Ge₃As₄ (space group Fd3̄m) was studied in PBEsol, where its formation energy equals 0.23 eV per atom.
Within r2SCAN, radium copper oxide (RaCu₂O₂) (space group I4₁/amd) is found to have a formation energy of -1.42 eV per atom.
Within r2SCAN+rVV10, InRhI6 (space group C2) is found to have a formation energy of -0.48 eV per atom.
Within r2SCAN, the Pd-Ag-Au compound Pd₂Ag₅Au₂ (space group P1̄) is found to have a formation energy of -0.10 eV per atom.
FrRb2VTe4 (space group I-42m) was studied in PET-MAD-S 1.6 (machine-learned potential), where its formation energy equals -0.92 eV per atom.
Within r2SCAN, Sc3Pt2In (space group P4/mmm) is found to have a formation energy of -1.05 eV per atom.
the Sc-Mo-Be compound ScMoBe₄ (space group P6₃/mmc) was studied in r2SCAN, where its formation energy equals -0.09 eV per atom.
the Hf-Cr-Pd compound HfCrPd₆ (space group P4/mmm) was studied in r2SCAN, where its formation energy equals -0.53 eV per atom.
Within r2SCAN, HfNbV (space group Imma) is found to have a formation energy of 0.03 eV per atom.
Within r2SCAN, CaCuGeH (space group P4/nmm) is found to have a formation energy of -0.43 eV per atom.
Within r2SCAN, Pd₈GeSb₂ (space group C2/m) is found to have a formation energy of -0.42 eV per atom.
Within r2SCAN, AlAs (aluminum arsenide) (space group I4/mmm) is found to have a formation energy of -0.27 eV per atom. In experiments on AlAs (cubic, F-43m), the formation enthalpy is -116.3 kJ/mol, or -0.6027 eV/atom (298 K).
nickel indium germanide (Ni₃InGe₂) (space group P6/mmm) was studied in r2SCAN, where its formation energy equals -0.27 eV per atom.
FeGa₃ (iron trigallide) (space group P4₂/mnm) was studied in RPBE, where its formation energy equals -0.20 eV per atom. As measured, it has a formation enthalpy of -99.2 kJ/mol (powder, 298 K, direct synthesis calorimetry).
the V-Ir-Pt compound V₃Ir₃Pt₂ (space group Immm) was studied in r2SCAN, where its formation energy equals -0.52 eV per atom.
Within optB86b-vdW, GeSe (germanium monoselenide) (space group Pmn2₁) is found to have a formation energy of -0.25 eV per atom. In experiments on GeSe (Pnma), the formation enthalpy is -50.3 kJ/mol (298.15 K, fluorine combustion calorimetry).